Computed values

| Crystal | Symmetry | Case | Theory | Remark | Result | experimental value |
|---|---|---|---|---|---|---|
| IrCoBaAs$_2$ | F222, orthorhombic | - | PBEsol+DMFT | - | electronic heat capacity coefficient γ 10.885 mJ/(mol K²) | - |
| NiRh$_5$ | Cmmm, orthorhombic | - | PBEsol+DMFT | - | electronic heat capacity coefficient γ 35.850 mJ/(mol K²) | - |
| B$_4$P$_2$AsSb | P$\bar{4}$m2, tetragonal | - | DFT (r2SCAN) | - | lowest optical phonon at the zone centre (negative if imaginary) 131.4 cm⁻¹; mean linear thermal expansion coefficient at 300 K 3.828 10⁻⁶/K; thermal expansion coefficient across the c axis at 300 K 3.738 10⁻⁶/K; thermal expansion coefficient along the c axis at 300 K 4.008 10⁻⁶/K; mean Grüneisen parameter at 300 K 0.821; heat capacity at constant pressure at 300 K 131.60 J/(mol K) | - |
| NiV | P4/nmm, tetragonal | - | PBEsol+DMFT | - | electronic heat capacity coefficient γ 4.794 mJ/(mol K²) | - |
| HfTaCAs | P-3m1 | - | DFT (r2SCAN) | - | energy above hull 0.0 meV/atom; cohesive energy 7.12 eV/atom; states at Fermi level 0.15 per eV per atom; unenhanced Sommerfeld coefficient 1.36 mJ/(mol K²); density 12.43 g/cm³; formation energy with spin-orbit coupling -0.923 eV/atom | - |
| CsLiBr2 | P4/nmm | - | r2SCAN+rVV10 | - | vibrational entropy (50 K) 41.2 J/(mol K); vibrational entropy (100 K) 87.2 J/(mol K); vibrational entropy (200 K) 146.0 J/(mol K); vibrational entropy (298 K) 183.6 J/(mol K); vibrational entropy (600 K) 251.6 J/(mol K); vibrational entropy (1000 K) 302.4 J/(mol K) | - |
| LaCuO3 | R-3c | -2% uniaxial strain along [0001] | PBEsol+DMFT | - | electronic heat capacity coefficient γ 3.685 mJ/(mol K²) | - |
| chalcopyrite CdGeP2 | I-42d | - | DFT (PBEsol) | - | mean linear thermal expansion coefficient at 300 K 4.958 10⁻⁶/K; mean Grüneisen parameter at 300 K 0.654; heat capacity at constant pressure at 300 K 89.40 J/(mol K); entropy at 298.15 K 121.76 J/(mol K) | linear thermal expansion coefficient = 3.2 10⁻⁶/K (300 K), standard entropy = 135.6 J/(mol K) |
| ZnNi5Se8 | F-43m | - | DFT (r2SCAN) | - | energy above hull 46 meV/atom; cohesive energy 3.60 eV/atom; states at Fermi level 0.46 per eV per atom; unenhanced Sommerfeld coefficient 15.1 mJ/(mol K²); density 6.34 g/cm³ | - |
| CuTi$_4$Te$_8$ | F$\bar{4}$3m, cubic | - | PBEsol+DMFT | - | electronic heat capacity coefficient γ 26.38 mJ/(mol K²) | - |
| Zr$_2$Pr$_2$O$_7$ pyrochlore | - | - | DFT (r2SCAN) | - | vibrational entropy (50 K) 21 J/(mol K); vibrational entropy (100 K) 67 J/(mol K); vibrational entropy (200 K) 164 J/(mol K); vibrational entropy (298 K) 244 J/(mol K); vibrational entropy (600 K) 414 J/(mol K); vibrational entropy (1000 K) 549 J/(mol K) | - |
| Sr2Mg15Zn2 | R-3m | - | DFT (r2SCAN) | - | energy above hull 61 meV/atom; cohesive energy 1.72 eV/atom; states at Fermi level 0.45 per eV per atom; unenhanced Sommerfeld coefficient 19.9 mJ/(mol K²); density 2.38 g/cm³ | - |
| CuAgCa$_2$F$_8$ | P$\bar{1}$, triclinic | - | DFT (r2SCAN) | - | isochoric heat capacity (50 K) 49 J/(mol K); isochoric heat capacity (100 K) 131 J/(mol K); isochoric heat capacity (200 K) 224 J/(mol K); isochoric heat capacity (298 K) 260 J/(mol K); isochoric heat capacity (600 K) 288 J/(mol K); isochoric heat capacity (1000 K) 295 J/(mol K) | - |
| CuGdI | C2/m, monoclinic | - | r2SCAN+rVV10 | - | energy above hull 10 meV/atom; cohesive energy 4.15 eV/atom; states at Fermi level 0.19 per eV per atom; unenhanced Sommerfeld coefficient 1.35 mJ/(mol K²); density 6.89 g/cm³; formation energy with spin-orbit coupling -0.848 eV/atom | - |
| Sc$_2$ZnS$_4$ | Fd$\bar{3}$m, cubic | - | DFT (r2SCAN) | - | vibrational entropy (50 K) 11.9 J/(mol K); vibrational entropy (100 K) 49.7 J/(mol K); vibrational entropy (200 K) 128.8 J/(mol K); vibrational entropy (298 K) 188.3 J/(mol K); vibrational entropy (600 K) 303.8 J/(mol K); vibrational entropy (1000 K) 391.3 J/(mol K) | - |
| Mo$_2$O$_3$ | R$\bar{3}$c, rhombohedral | - | r2SCAN+U | - | isochoric heat capacity (50 K) 10.5 J/(mol K); isochoric heat capacity (100 K) 35.0 J/(mol K); isochoric heat capacity (200 K) 74.0 J/(mol K); isochoric heat capacity (298 K) 95.5 J/(mol K); isochoric heat capacity (600 K) 116.0 J/(mol K); isochoric heat capacity (1000 K) 121.5 J/(mol K) | - |
| NiRhBO5 | P-1 | - | r2SCAN+U | - | energy above hull 146 meV/atom; states at Fermi level 0.25 per eV per atom; unenhanced Sommerfeld coefficient 4.72 mJ/(mol K²); density 5.56 g/cm³ | - |
| DyCo4B4 | P42/nmc | - | DFT (r2SCAN) | - | energy above hull 11 meV/atom; states at Fermi level 0.38 per eV per atom; unenhanced Sommerfeld coefficient 8.01 mJ/(mol K²); density 8.51 g/cm³; net moment without 4f moments 0.00 μB per formula unit | - |
| amorphous Fe$_{80}$P$_{11}$Co$_9$ | - | - | DFT (r2SCAN) | a learned potential made the glass | vibrational entropy at 300 K 3.45 k_B per atom; zero-point energy 38.8 meV/atom | - |
| FeK$_2$C$_4$O$_4$ | Fddd, orthorhombic | - | DFT (r2SCAN) | - | isochoric heat capacity (50 K) 72 J/(mol K); isochoric heat capacity (100 K) 119 J/(mol K); isochoric heat capacity (200 K) 166 J/(mol K); isochoric heat capacity (298 K) 195 J/(mol K); isochoric heat capacity (600 K) 234 J/(mol K); isochoric heat capacity (1000 K) 255 J/(mol K) | - |
| Pd$_3$CaB | P4mm, tetragonal | - | PBEsol+DMFT | - | electronic heat capacity coefficient γ 4.255 mJ/(mol K²) | - |
| CdCu$_2$SiTe$_2$S$_2$ | Fmm2, orthorhombic | - | DFT (r2SCAN) | - | vibrational entropy (50 K) 46.4 J/(mol K); vibrational entropy (100 K) 114.4 J/(mol K); vibrational entropy (200 K) 218.4 J/(mol K); vibrational entropy (298 K) 289.6 J/(mol K); vibrational entropy (600 K) 423.2 J/(mol K); vibrational entropy (1000 K) 524.0 J/(mol K) | - |
| amorphous Se$_{37}$Ge$_{26}$Te$_{19}$Si$_{18}$ | - | - | r2SCAN+rVV10 | a learned potential made the glass | vibrational entropy at 300 K 4.64 k_B per atom; zero-point energy 31.6 meV/atom | - |
| SrAl3Ge | I4mm | - | DFT (r2SCAN) | - | energy above hull 74 meV/atom; cohesive energy 3.59 eV/atom; states at Fermi level 0.49 per eV per atom; unenhanced Sommerfeld coefficient 5.75 mJ/(mol K²); density 3.69 g/cm³ | - |
| PdCu2In | P4/mmm | - | DFT (PBEsol) | - | lowest optical phonon at the zone centre (negative if imaginary) 116.7 cm⁻¹; mean linear thermal expansion coefficient at 300 K 15.20 10⁻⁶/K; mean Grüneisen parameter at 300 K 2.384; heat capacity at constant pressure at 300 K 100.20 J/(mol K); entropy at 298.15 K 151.72 J/(mol K) | - |
| NbC | Immm, orthorhombic | - | PBEsol+DMFT | - | electronic heat capacity coefficient γ 1.810 mJ/(mol K²) | NbC (Fm-3m): Sommerfeld coefficient = 3 mJ/(mol K²) (from the normal state's heat capacity, on a pressed powder) |
| Pb$_3$Mg$_5$Cs$_2$ | I4/mmm, tetragonal | - | DFT (r2SCAN) | - | energy above hull 0.0 meV/atom; cohesive energy 2.08 eV/atom; states at Fermi level 0.37 per eV per atom; unenhanced Sommerfeld coefficient 8.8 mJ/(mol K²); density 5.12 g/cm³; formation energy with spin-orbit coupling -0.261 eV/atom | - |
| SnNi$_2$Mg$_3$ | Fd$\bar{3}$m, cubic | - | DFT (r2SCAN) | - | energy above hull 0.0 meV/atom; cohesive energy 3.17 eV/atom; states at Fermi level 0.48 per eV per atom; unenhanced Sommerfeld coefficient 6.84 mJ/(mol K²); density 5.05 g/cm³; formation energy with spin-orbit coupling -0.218 eV/atom | - |
| PdHf$_2$P | Cmcm, orthorhombic | - | PBEsol+DMFT | - | electronic heat capacity coefficient γ 6.540 mJ/(mol K²) | - |
| ordered Na$_2$ZnSn$_{0.5}$Ge$_{0.5}$ | Amm2, orthorhombic | - | DFT (r2SCAN) | - | energy above hull 16 meV/atom; cohesive energy 2.00 eV/atom; states at Fermi level 0.07 per eV per atom; unenhanced Sommerfeld coefficient 0.68 mJ/(mol K²); density 3.48 g/cm³; formation energy with spin-orbit coupling -0.204 eV/atom | - |
| RuNbSrAs$_2$ | I$\bar{4}$m2, tetragonal | - | DFT (r2SCAN) | - | energy above hull 108 meV/atom; cohesive energy 4.82 eV/atom; states at Fermi level 0.45 per eV per atom; unenhanced Sommerfeld coefficient 5.25 mJ/(mol K²); density 6.75 g/cm³ | - |
| LiP$_2$VS$_6$ | P2/c, monoclinic | - | PBEsol+DMFT | not the ground state | electronic heat capacity coefficient γ 72.15 mJ/(mol K²) | - |